Calculated properties

Task: estimate the r²SCAN+rVV10 result for Li2PtI6 (space group P-31m).
Answer: cell volume per atom 31 Å³/atom

Task: estimate the PBE against the same mixture result for ZrTi2Si6 (space group Cmcm) (compare: mixture).
Answer: PBE decomposition energy Ed (compound minus competing-phase mixture) 13 meV/atom

Q: What does a learned potential, which relaxed it where DFT didn't give for Ni2BH (space group Cmcm)?
A: The equilibrium volume predicted by a machine-learned interatomic potential is 7.28 Å³/atom, the formation energy (MLIP relaxation, no DFT) is -0.080 eV per atom and the ML-predicted energy above hull at the ML-relaxed geometry is 138 meV/atom.

Q: What does r²SCANh give for NaAgGa2O4 (space group I-4)?
A: The calculated bandgap is 2.2 eV.

Task: estimate the GLLB-SC result for zincblende boron nitride.
Answer: orientationally averaged effective hole mass (harmonic average) 0.401 m_0

Q: What does r2SCAN meta-GGA give for NaBaBr3 (space group Pnma)?
A: The E_form is -2.2 eV per atom.

Q: What does r2SCAN meta-GGA give for aluminum (space group Fm-3m)?
A: The cell volume per atom is 16 Å³/atom.
Experiment gives it a volume of 16.60 Å³/atom (diffraction).

Q: What does PBEsol on HSE06 bands + SOC give for TiSi2C3 (space group I-4m2) ((001) biaxial strain, ε = +3%)?
A: The one-third of the trace of the electron mobility tensor at room temperature is 149.4 cm²/(V s), the electron mobility at room temperature averaged over directions in the strained plane is 199.4 cm²/(V s) and the hole mobility at room temperature averaged over directions in the strained plane is 188.1 cm²/(V s).

Task: estimate the r2SCAN meta-GGA result for PtCuSb (space group F-43m).
Answer: cell volume per atom 19 Å³/atom

Q: What does GFN1-xTB (tight binding) give for cubic BAs (space group F-43m) (+2.4% uniaxial strain along [111]) (remark: without LO-TO splitting)?
A: The highest Γ-point phonon frequency is 696 1/cm.
In the lab, unstrained BAs (zinc blende, F-43m) shows a highest zone-centre phonon of 698 cm⁻¹ (single crystal, 294 K, Raman spectroscopy).

Q: What does r²SCAN+rVV10 give for K2LiCrI6 (space group P-3m1)?
A: The volumetric mass density is 4.04 g/cm^3, the signed distance to the hull of all other phases (positive above) is 45 meV/atom and the cohesive energy Ec is 2.76 eV per atom.

Q: What does r²SCAN+D3(BJ) give for a two-dimensional crystal of bismuth(III) sulfide (2L, parallel, top-layer S over bottom-layer Bi)?
A: The bilayer E_bind per unit area is 0.281 J/m^2.

Q: What does HSE06 hybrid DFT give for NaWSbO6 (space group R3)?
A: The calculated lowest direct bandgap is 4.16 eV.

Task: estimate the PBE+rVV10L result for fluorite-type cobalt disilicide (space group Fm-3m) (ε = +1.5% along [001], all other strain components zero).
Answer: lowest ω_opt(Γ) (< 0 if imaginary) 310.7 1/cm

Q: What does r²SCAN+rVV10 give for the (10-1) SrMo2N3 surface (space group C2/m)?
A: The surface energy γ is 1.4 J/m^2.

Task: estimate the HSE06+D3 result for YOAt (space group R-3m).
Answer: E_form -2.8 eV per atom

Task: estimate the DFT (PBE) result for Ti2Au2Cd5 (space group I4/mmm).
Answer: magnetization M 0.0 Bohr magnetons per atom

Q: What does r2SCAN meta-GGA give for CrZnSbTe (space group P63mc)?
A: The E_form is -0.2 eV per atom.

Q: What does DFT (PBE) give for BaSrSi4 (space group C2221)?
A: The bulk modulus K is 55 GPa.

Q: What does HSE06 hybrid DFT give for Ba2PbWO6 (space group I4/m)?
A: The cell volume per atom is 16 Å³/atom.

Task: estimate the r2SCAN meta-GGA result for AlV2S4 (space group I-4m2).
Answer: calculated lowest direct bandgap 0.33 eV

Task: estimate the r2SCAN meta-GGA result for Ca2MgCd (space group Fm-3m).
Answer: E_form -0.2 eV per atom

Task: estimate the HSE06 without dispersion (on r²SCAN+D4's structures) result for Sb3AsO2S4 (space group P1) (scheme: MBD-FI, parts: layers).
Answer: exfoliation energy per unit area from dispersion-uncorrected HSE06 3.1 meV/Å²

Task: estimate the r2SCAN meta-GGA result for Fe2Ge (space group Pbcm).
Answer: maximum magnetic moment on an individual atom 2.50 μ_B and magnetization 1.31 T

Q: What does r2SCAN meta-GGA give for Rh2PtAl2 (space group P4/mmm)?
A: The volumetric mass density is 11.00 g/cm^3, the signed distance to the hull of all other phases (positive above) is 68 meV/atom, the cohesive energy Ec is 5.65 eV per atom and the density of states at the Fermi level is 0.61 per eV per atom.

Q: What does r2SCAN meta-GGA give for BaAu2Ga2 (space group I4/mmm)?
A: The volumetric mass density is 9.61 g/cm^3, the signed distance to the hull of all other phases (positive above) is 11 meV/atom, the cohesive energy Ec is 3.53 eV per atom and the density of states at the Fermi level is 0.55 per eV per atom.

Q: What does r2SCAN meta-GGA give for TiPdAl (space group P63/mmc)?
A: The shear elastic modulus is 48 GPa.

Q: What does DFT (PBEsol) give for rubidium azide (space group R-3m) (remark: without LO-TO splitting)?
A: The highest Γ-point phonon frequency is 2188 1/cm.
In the lab, RbN3 (I4/mcm) shows a highest zone-centre phonon of 2008 cm⁻¹ (infrared).

Q: What does DFT (PBE) give for InAl2NAs2 (space group I-4m2)?
A: The cell volume per atom is 20 Å³/atom.

Task: estimate the HSE06 hybrid DFT result for zincblende aluminum phosphide (space group F-43m).
Answer: calculated minimum vertical band gap 4.236 eV
In the lab, AlP (F-43m) shows a smallest direct gap of 3.62 eV (experimental value from Madelung's handbook).

Q: What does r2SCAN meta-GGA give for MnIr5Zn3Sn (space group R3m)?
A: The magnetization M is 0.4 Bohr magnetons per atom.

Task: estimate the r²SCAN+D3(BJ) result for a sheet of 2H-WSSe (space group P63mc) (4 layers).
Answer: energy of cleavage 0.6 J/m^2